r²SCAN gives TaAcLa₂O₇ (space group Cmcm) a ρ_calc of 7.81 g cm⁻³ and a crystal binding energy relative to isolated atoms of 7.21 eV atom⁻¹.
r2SCAN predicts that gallium-doped silicon with a dopant concentration of 10^19.9 cm⁻³, grown at 960 °C under a hydrogen partial pressure of 10^−3.5 bar and subsequently annealed at 400 °C (remark: in holes, at the solubility limit) has a log10 of the doping limit per cubic centimeter of 20.19.
PET-OMat-S (machine-learned potential) predicts that GaN (+0.8% (112̄0) biaxial strain) has a volume per atom of 11.9 A^3/atom. Experimentally, unstrained GaN (P63mc) has a volume of 11.52 Å³/atom (diffraction).
r2SCAN+rVV10 predicts that ZrIn₂Br₆ (space group P3̄) has a ρ_calc of 4.64 g cm⁻³ and a crystal binding energy relative to isolated atoms of 3.47 eV atom⁻¹.
GGA-PBEsol gives YC₆ (space group Pm3̄m) a frequency of the lowest Γ-point optical mode (negative values denote imaginary frequencies) of -751.5 1/cm.
r²SCAN gives EuGe2-type CaSi₂ (space group P3̄m1) a volume per atom of 21.4 A^3/atom. Measurements on it find a volume of 22.25 Å³/atom (diffraction).
r²SCAN gives beta-GaCo an electrical resistivity at 300 K of 6.6 μΩ-cm.
r2SCAN+rVV10 gives H₃B₃O₃ (space group R3) a lattice energy of 37.2 kJ mol⁻¹.
r²SCAN predicts that antifluorite Na₂S (space group Fm3̄m) has an E_f of -1.28 eV atom⁻¹. As measured, it has a formation enthalpy of -365 kJ/mol (298 K, thermochemical tables).
self-consistent phonons (a learned potential corrected by r2SCAN, on DFT's structure as the potential relaxed it when warm) predicts that antiperovskite PbCa₃O (temperature: 300) has a lowest static mode wavenumber in the superlattice at room temperature from SCPH using an r2SCAN-corrected machine-learned force field of 48 1/cm, a SCPH static frequency of the lowest cell-doubling phonon at room temperature with an r2SCAN-corrected MLIP of 66 1/cm, a static frequency of the lowest Γ-point optical phonon at room temperature from SCPH with an r2SCAN-corrected potential of 106 1/cm, a SCPH static frequency of the lowest Γ-point optical mode (if polar) at room temperature with an r2SCAN-corrected MLIP of 106 1/cm, a degree of anharmonicity at room temperature (SCPH, machine-learned potential corrected to r2SCAN) of 0.20 and a V(300 K) from SCPH with an ML potential corrected to r²SCAN of 22.99 A^3/atom. Experimentally, PbCa3O (Pm-3m) has a volume of 22.77 Å³/atom (diffraction).
r2SCAN+rVV10 predicts that BiSbF6 (space group Pm) has an E_f of -2.56 eV atom⁻¹.
GGA-PBE predicts that D022 Al₃Ta (space group I4/mmm) has a volume per atom of 16.0 A^3/atom. When it is measured, the volume is 15.75 Å³/atom (293 K, diffraction).